DFT results

Formula & Space group & Case & measured & Functional & Remark & Result \\
\hline
triclinic C6H16Cl2P2Sn & P-1, #2 & - & - & r²SCAN+rVV10 shifted to the HSE06 gap & - & 589 nm refractive index along an indicatrix axis inclined at 46° to b 1.88; refractive index at 589 nm in a direction 42° from the a axis 1.90; n (λ = 589 nm, E at 47° to c) 1.94 \\
Zr-terminated orthorhombic perovskite-type CaZrO3(010)–TiN(001) interface & - & - & - & r²SCAN+rVV10 & this method failed a lab check: a work of adhesion's change between two substrates & reversible work per unit area to separate the interface into two free surfaces 2.06 J/m2; work of adhesion (capped at twice the metal surface energy) 2.06 J/m2 \\
trigonal Ba1 Cr2 O8 Pd1 & P-3, #147 & XPS O 1s signal & - & HSE06 & - & binding energy relative to the valence band maximum 527.70 eV \\
Dy3Ir3Ga8 & Immm & - & - & r2SCAN & - & abs. cross section per particle volume (small sphere in water, 400–700 nm) 12 μm²/μm³; abs. cross section per particle volume (small sphere in water, 700–1350 nm) 5.6 μm²/μm³ \\
1L α-In2Se3 (tetrahedral In down)/Sc(10-10) & - & - & - & r²SCAN+rVV10 & the sheet didn't stay whole & unrelaxed work of adhesion 7.424 J/m2; interlayer distance 0.509 Å; work function Φ of the contact 3.667 eV; vacuum level shift on adding the 2D layer 1.633 eV \\
MoP2 & Cmc21 & (010) surface & - & r2SCAN & - & surface energy 1.38 J/m2 \\
FrK3I4 & P2/c & - & - & r²SCAN+rVV10 & - & Vzz(Fr) 4.24 ×10²¹ V/m²; η of the EFG at Fr 0.42 \\
tetragonal Cr1 Ru3 Si2 & P4/mmm, #123 & - & - & r2SCAN & - & max. atomic-sphere spin moment ms 2.65 Bohr magnetons \\
Li2MnI4 & I-42m & - & - & r²SCAN+U+rVV10 & - & Vzz(Li) 0.049 ×10²¹ V/m²; η of the EFG at Li 0.51; absolute value of the nuclear quadrupole coupling constant of lithium 0.048 MHz; maximum lithium nuclear quadrupole resonance (NQR) frequency 0.025 MHz; Vzz(Mn) 1.91 ×10²¹ V/m²; η of the EFG at Mn 0.00 \\
monoclinic C4H9CuNO3 & P21/c, #14 & - & - & HSE06 & - & calculated minimum vertical gap between the valence and conduction bands 4.14 eV \\
orthorhombic Ru1 Ta11 & Immm, #71 & - & - & r2SCAN & - & abs. cross section per particle volume (small sphere in water, 400–700 nm) 14 μm²/μm³; abs. cross section per particle volume (small sphere in water, 700–1350 nm) 4.9 μm²/μm³ \\
Sn2MgO3 & Pmn21 & +2% biaxial strain in the (001) plane & - & r²SCANh & - & threshold energy for strong absorption (10 per micrometer) 2.594 eV; reflectivity at 589 nm 18.59 %; 589 nm extinction coefficient 0.000; optical constant n at 193 nm 1.641; 193 nm extinction coefficient 0.904 \\
triclinic C16H28Cl6MnN4 & P-1, #2 & - & - & r²SCAN+rVV10 & - & opposite-spin valence band edge below the VBM 1.47 eV; fully spin-polarised energy range at the bottom of the conduction band 0.00 eV \\
monoclinic Ru2 Sc5 & C2/c, #15 & - & - & r2SCAN & - & abs. cross section per particle volume (small sphere in water, 400–700 nm) 13 μm²/μm³; abs. cross section per particle volume (small sphere in water, 700–1350 nm) 5.5 μm²/μm³ \\
monoclinic Al2 Ba2 P4 Sr1 & C2/m, #12 & - & - & HSE06 & - & calculated energy band gap 0.95 eV \\
L12 Pt3Pb & Pm-3m & - & volume 16.71 Å³/atom (diffraction) & BEEF-vdW & - & volume 18.0 Å³ per atom \\